formula & space group & system & experimental value & functional & remark & result \\
\hline
2H-I2Pb & - & - & band gap 2.3 eV (hexagonal, 300 K, direct) & HSE06 & - & calculated least direct gap 2.91 eV \\
H2PSi3Th3 & P-62m & - & - & r2SCAN & - & magnetic moment 0.00 μB/atom \\
InSb3Te6 & Cm & nanosheet, 2 layers thick & - & PBE+D3(BJ) & - & cleavage energy 0.48 J/m2 \\
S2V3 & R32 & - & - & LAK & doubtful: it includes the strain energy of another functional's geometry & formation energy -0.44 eV/atom \\
Ba2OTe & P4/nmm & - & band gap 2.93 eV (single crystal, optical absorption edge) & HSE06 & - & calculated band gap 2.61 eV \\
cubic HfO3Sr & - & - & HfO3Sr (orthorhombic perovskite, Pnma): shear modulus 87.9 GPa (ceramic, 298 K, 91% dense, ultrasonic pulse-echo); HfO3Sr (perovskite, Pnma): Young's modulus 194 GPa & PET-OMAD-S (machine-learned potential) & - & shear modulus (Hill average) 99.22 GPa; Young's modulus (Hill average) 248.8 GPa; elastic constant C11 355.2 GPa; elastic constant C12 74.99 GPa; elastic constant C44 78.53 GPa; Poisson's ratio (Hill average) 0.254 \\
CuO2Sn & P4mm & nanosheet, 3 layers thick & - & PBE+D3(BJ) & doubtful & cleavage energy 0.43 J/m2 \\
Co2Sb5Te & C2/m & - & - & r2SCAN & - & largest atomic moment 0.68 μB; magnetisation 0.06 T; size of the spin polarisation at Fermi level 85 %; lead of parallel spins over the best other order 18 meV per magnetic atom \\
Ni4Ti3 & R-3 & - & - & LDA & - & density of states within about 0.4 eV of the Fermi level 0.902 states/eV per atom \\
GaNaPRh2 & Cmcm & - & - & r2SCAN+rVV10 & - & formation energy -0.68 eV/atom \\
BrClPt & Cm & - & - & HSE06+D3 & - & magnetic moment 0.00 μB/atom \\
Ni5O8 & C2/m & - & - & r2SCAN & - & largest atomic moment 1.50 μB; magnetisation 0.00 T; lead of parallel spins over the best other order -28 meV per magnetic atom \\